PBEsol with spin–orbit coupling predicts that In3Au3Sr in Pmmn has an Eliashberg coupling constant λ of 0.41, a partial λ of the lowest three phonon branches relative to λ_tot of 19 %, a SC transition temperature (Tc) of 0.16 K, an anisotropic superconducting transition temperature of 0.17 K, a Tc^McMillan of 0.20 K and an Allen-Dynes superconducting critical temperature of 0.20 K.
DFT-r2SCAN predicts that Cu2YLiP2 in P-3m1 has an Eliashberg coupling constant λ of 0.11, a partial λ of the lowest three phonon branches relative to λ_tot of 28 %, a SC transition temperature (Tc) of 0.00 K, an anisotropic superconducting transition temperature of 0.00 K, a phonon-enhanced Sommerfeld coefficient of 0.80 mJ/(K² mol of formula units) and a density of states at the Fermi level for both spins of 0.05 per eV per atom.
PBEsol with spin–orbit coupling predicts that Au4ZrMg2Y in P4/mmm has an Eliashberg coupling constant λ of 0.79, a partial λ of the lowest three phonon branches relative to λ_tot of 52 %, a SC transition temperature (Tc) of 2.1 K, an anisotropic superconducting transition temperature of 2.3 K, a Tc^McMillan of 2.4 K and an Allen-Dynes superconducting critical temperature of 2.5 K.
PBEsol with spin–orbit coupling predicts that NiPtSi2 in P21/m has an Eliashberg coupling constant λ of 0.39, a partial λ of the lowest three phonon branches relative to λ_tot of 21 %, a SC transition temperature (Tc) of 0.30 K, an anisotropic superconducting transition temperature of 0.35 K, a Tc^McMillan of 0.36 K and an Allen-Dynes superconducting critical temperature of 0.36 K.
DFT-r2SCAN predicts that Nb3Ru in Pm-3n has an Eliashberg coupling constant λ of 0.53, a partial λ of the lowest three phonon branches relative to λ_tot of 15 %, a SC transition temperature (Tc) of 2.0 K, an anisotropic superconducting transition temperature of 2.1 K, a Tc^McMillan of 2.2 K and an Allen-Dynes superconducting critical temperature of 2.2 K.
DFT-r2SCAN gives Zr3O in R-3c an Eliashberg coupling constant λ of 0.22, a partial λ of the lowest three phonon branches relative to λ_tot of 24 %, a SC transition temperature (Tc) of 0.00 K, an anisotropic superconducting transition temperature of 0.00 K, a phonon-enhanced Sommerfeld coefficient of 3.7 mJ/(K² mol of formula units) and a density of states at the Fermi level for both spins of 0.32 per eV per atom.
DFT-r2SCAN predicts that Y2RuIrIn in Imm2 has an Eliashberg coupling constant λ of 0.45, a partial λ of the lowest three phonon branches relative to λ_tot of 27 %, a SC transition temperature (Tc) of 0.53 K, an anisotropic superconducting transition temperature of 0.84 K, a Tc^McMillan of 0.61 K and an Allen-Dynes superconducting critical temperature of 0.62 K.
DFT-PBEsol predicts that AlFe2 in P-3m1 has a spin-resolved e-ph coupling parameter λ (minority spin) of 0.43 and a λtr (minority spin) of 0.44.
DFT-r2SCAN gives AlLuSi in Cmcm an Eliashberg coupling constant λ of 0.27, a partial λ of the lowest three phonon branches relative to λ_tot of 24 %, a SC transition temperature (Tc) of 0.00 K, an anisotropic superconducting transition temperature of 0.00 K, a phonon-enhanced Sommerfeld coefficient of 2.3 mJ/(K² mol of formula units) and a density of states at the Fermi level for both spins of 0.26 per eV per atom.
PBEsol with spin–orbit coupling predicts that Nb3Te2 in I4/mmm has an Eliashberg coupling constant λ of 0.43, a partial λ of the lowest three phonon branches relative to λ_tot of 26 %, a SC transition temperature (Tc) of 0.45 K, an anisotropic superconducting transition temperature of 0.55 K, a Tc^McMillan of 0.53 K and an Allen-Dynes superconducting critical temperature of 0.54 K.
DFT-r2SCAN gives Rh2YGe2 in I4/mmm an Eliashberg coupling constant λ of 0.42, a partial λ of the lowest three phonon branches relative to λ_tot of 27 %, a SC transition temperature (Tc) of 0.42 K, an anisotropic superconducting transition temperature of 0.71 K, a Tc^McMillan of 0.49 K and an Allen-Dynes superconducting critical temperature of 0.50 K.
DFT-r2SCAN gives Zr6Ni16Si7 in Fm-3m an Eliashberg coupling constant λ of 0.24, a partial λ of the lowest three phonon branches relative to λ_tot of 4 %, a SC transition temperature (Tc) of 0.00 K, an anisotropic superconducting transition temperature of 0.00 K, a phonon-enhanced Sommerfeld coefficient of 44 mJ/(K² mol of formula units) and a density of states at the Fermi level for both spins of 0.52 per eV per atom.
DFT-r2SCAN gives Co2YB2 in I4/mmm an Eliashberg coupling constant λ of 0.23, a partial λ of the lowest three phonon branches relative to λ_tot of 28 %, a SC transition temperature (Tc) of 0.00 K, an anisotropic superconducting transition temperature of 0.00 K, a phonon-enhanced Sommerfeld coefficient of 4.2 mJ/(K² mol of formula units) and a density of states at the Fermi level for both spins of 0.29 per eV per atom.
DFT-r2SCAN predicts that V3GeC in Cmcm has an Eliashberg coupling constant λ of 0.46, a partial λ of the lowest three phonon branches relative to λ_tot of 22 %, a SC transition temperature (Tc) of 1.2 K, an anisotropic superconducting transition temperature of 1.3 K, a Tc^McMillan of 1.4 K and an Allen-Dynes superconducting critical temperature of 1.4 K.
DFT-r2SCAN predicts that Zr3Ga5 in Cmcm has an Eliashberg coupling constant λ of 0.32, a partial λ of the lowest three phonon branches relative to λ_tot of 18 %, a SC transition temperature (Tc) of 0.00 K, an anisotropic superconducting transition temperature of 0.00 K, a phonon-enhanced Sommerfeld coefficient of 8.5 mJ/(K² mol of formula units) and a density of states at the Fermi level for both spins of 0.34 per eV per atom.
DFT-r2SCAN predicts that ZrSi2-type HfGe2 has an Eliashberg coupling constant λ of 0.34, a partial λ of the lowest three phonon branches relative to λ_tot of 20 %, a SC transition temperature (Tc) of 0.00 K, an anisotropic superconducting transition temperature of 0.00 K, a phonon-enhanced Sommerfeld coefficient of 2.5 mJ/(K² mol of formula units) and a density of states at the Fermi level for both spins of 0.26 per eV per atom. As measured, it has a superconducting temperature of 2.2 K.
DFT-r2SCAN gives InAu2Tb2 in P4/mbm an Eliashberg coupling constant λ of 0.59, a partial λ of the lowest three phonon branches relative to λ_tot of 31 %, a superconducting transition temperature neglecting 4f magnetic moments of 1.0 K, a superconducting transition temperature from an anisotropic calculation without 4f moments of 1.3 K, a McMillan Tc neglecting 4f magnetic moments of 1.2 K and a Tc (Allen-Dynes, no 4f moments) of 1.2 K.
DFT-r2SCAN gives SnPtPr in Pnma an Eliashberg coupling constant λ of 0.50, a partial λ of the lowest three phonon branches relative to λ_tot of 16 %, a superconducting transition temperature neglecting 4f magnetic moments of 0.70 K, a superconducting transition temperature from an anisotropic calculation without 4f moments of 0.74 K, a McMillan Tc neglecting 4f magnetic moments of 0.78 K and a Tc (Allen-Dynes, no 4f moments) of 0.80 K.
PBEsol with spin–orbit coupling gives ZrHfC2 in P4/mmm an Eliashberg coupling constant λ of 0.16, a partial λ of the lowest three phonon branches relative to λ_tot of 21 %, a SC transition temperature (Tc) of 0.00 K, an anisotropic superconducting transition temperature of 0.00 K, a phonon-enhanced Sommerfeld coefficient of 1.4 mJ/(K² mol of formula units) and a density of states at the Fermi level for both spins of 0.13 per eV per atom.
DFT-r2SCAN gives RhZr3 in Cmcm an Eliashberg coupling constant λ of 0.86, a partial λ of the lowest three phonon branches relative to λ_tot of 26 %, a SC transition temperature (Tc) of 6.2 K, an anisotropic superconducting transition temperature of 6.7 K, a Tc^McMillan of 6.5 K and an Allen-Dynes superconducting critical temperature of 6.8 K. When RhZr3 (amorphous) is measured, the superconducting temperature is 4.4 K. When Zr75Rh25 (amorphous) is measured, the electron–phonon coupling constant is 0.71 (by McMillan's formula, derived from measured Tc and Debye temperature).
DFT-r2SCAN gives Pd2Zn in Pnma an Eliashberg coupling constant λ of 0.12, a partial λ of the lowest three phonon branches relative to λ_tot of 20 %, a SC transition temperature (Tc) of 0.00 K, an anisotropic superconducting transition temperature of 0.00 K, a phonon-enhanced Sommerfeld coefficient of 1.8 mJ/(K² mol of formula units) and a density of states at the Fermi level for both spins of 0.23 per eV per atom.
DFT-r2SCAN predicts that Zn6YCa5 in Cmmm has an Eliashberg coupling constant λ of 0.45, a partial λ of the lowest three phonon branches relative to λ_tot of 20 %, a SC transition temperature (Tc) of 0.44 K, an anisotropic superconducting transition temperature of 0.49 K, a Tc^McMillan of 0.51 K and an Allen-Dynes superconducting critical temperature of 0.52 K.
DFT-r2SCAN gives Pt an Eliashberg coupling constant λ of 0.61, a SC transition temperature (Tc) of 1.7 K, an anisotropic superconducting transition temperature of 2.1 K, a Tc^McMillan of 1.9 K, an Allen-Dynes superconducting critical temperature of 1.9 K and a SC gap of 0.26 meV. When it is measured, the electron–phonon coupling constant is 0.6 (empirical, from tunnelling, Tc and specific heat) and the superconducting temperature is 0.0019 K (only powdered Pt superconducts).
DFT-PBEsol predicts that Ni8Ge in I4/mmm has a spin-resolved e-ph coupling parameter λ (minority spin) of 0.23 and a λtr (minority spin) of 0.24.
DFT-r2SCAN predicts that In4NiCa in Cmcm has an Eliashberg coupling constant λ of 0.31, a partial λ of the lowest three phonon branches relative to λ_tot of 17 %, a SC transition temperature (Tc) of 0.00 K, an anisotropic superconducting transition temperature of 0.00 K, a phonon-enhanced Sommerfeld coefficient of 6.1 mJ/(K² mol of formula units) and a density of states at the Fermi level for both spins of 0.33 per eV per atom.
DFT-r2SCAN predicts that BaSi6 in Cmcm has an Eliashberg coupling constant λ of 0.64, a partial λ of the lowest three phonon branches relative to λ_tot of 22 %, a SC transition temperature (Tc) of 3.8 K, an anisotropic superconducting transition temperature of 4.3 K, a Tc^McMillan of 4.5 K and an Allen-Dynes superconducting critical temperature of 4.6 K.
DFT-r2SCAN predicts that AgNi3CaB in P6/mmm has an Eliashberg coupling constant λ of 0.16, a partial λ of the lowest three phonon branches relative to λ_tot of 12 %, a SC transition temperature (Tc) of 0.00 K, an anisotropic superconducting transition temperature of 0.00 K, a phonon-enhanced Sommerfeld coefficient of 4.8 mJ/(K² mol of formula units) and a density of states at the Fermi level for both spins of 0.29 per eV per atom.
PBEsol with spin–orbit coupling predicts that Zr3PtCu2Al3 in P-62m has an Eliashberg coupling constant λ of 0.26, a partial λ of the lowest three phonon branches relative to λ_tot of 14 %, a SC transition temperature (Tc) of 0.00 K, an anisotropic superconducting transition temperature of 0.00 K, a phonon-enhanced Sommerfeld coefficient of 13 mJ/(K² mol of formula units) and a density of states at the Fermi level for both spins of 0.47 per eV per atom.
DFT-r2SCAN gives ZnPdY in Pnma an Eliashberg coupling constant λ of 0.38, a partial λ of the lowest three phonon branches relative to λ_tot of 22 %, a SC transition temperature (Tc) of 0.14 K, an anisotropic superconducting transition temperature of 0.14 K, a Tc^McMillan of 0.16 K and an Allen-Dynes superconducting critical temperature of 0.16 K.
DFT-r2SCAN gives CuHfGe2 in P4/nmm an Eliashberg coupling constant λ of 0.44, a partial λ of the lowest three phonon branches relative to λ_tot of 15 %, a SC transition temperature (Tc) of 0.62 K, an anisotropic superconducting transition temperature of 0.70 K, a Tc^McMillan of 0.70 K and an Allen-Dynes superconducting critical temperature of 0.71 K. When it is measured, the superconducting temperature is 0.6 K.